Computed values

formula  space group  case  lab value  functional  bulk modulus [GPa]
Sc2TiNb2In  P4/mmm  -  -  DFT-PBEsol  94
CuAgSbS4  Imma  -  -  DFT-r2SCAN  66
Pt8NiLaCa2  R-3m  -  -  DFT-r2SCAN  158
SrAuP  P63/mmc  -  -  DFT-r2SCAN  71
Al3RuZr2  P6_3/mmc  -  -  DFT-r2SCAN  145
Al2Mn2Ba  I4/mmm  -  -  DFT-r2SCAN  44
CuMg4  P4/nbm  -  -  DFT-r2SCAN  43
Cu5Ge  C2/m  -  -  DFT-r2SCAN  151
GaZn5Y6  Cmmm  -  -  DFT-r2SCAN  67
C9H6F3NOS  P21  -  -  r2SCAN+rVV10  11
K5Mn2O12  P-1  -  -  DFT-r2SCAN  26
B2 NiAl  Pm-3m  on the r2SCAN structure  bulk modulus 158 GPa  RPA  152
SnNa5P3  P2_1/c  -  -  DFT-r2SCAN  32
AlTa3  P4/mmm  lattice fixed to that of V3Al  -  DFT-r2SCAN  411
MnRbP  P4/nmm  -  -  r2SCAN+rVV10  29
Cr3C2  Pnma  -  bulk modulus 319 GPa (polycrystal, ultrasonic interferometry)  DFT-r2SCAN  240
CoPS  Pca2_1  -  -  DFT-r2SCAN  159
ordered YHf0.5Zr0.5N2  P2/m  -  -  DFT-r2SCAN  220
Al3ZnLa  I-4m2  -  -  DFT-r2SCAN  74
Hf5W  P4/mmm  -  -  GAM  121
HfSiSe  P4/nmm  -  -  DFT-r2SCAN  50
tetragonal TbPO4  -  -  -  PBE0  148
Sn4Sr3S5  R-3m  -  -  r2SCAN+rVV10  46
Sn2PtRuTa2  I-42d  -  -  DFT-r2SCAN  183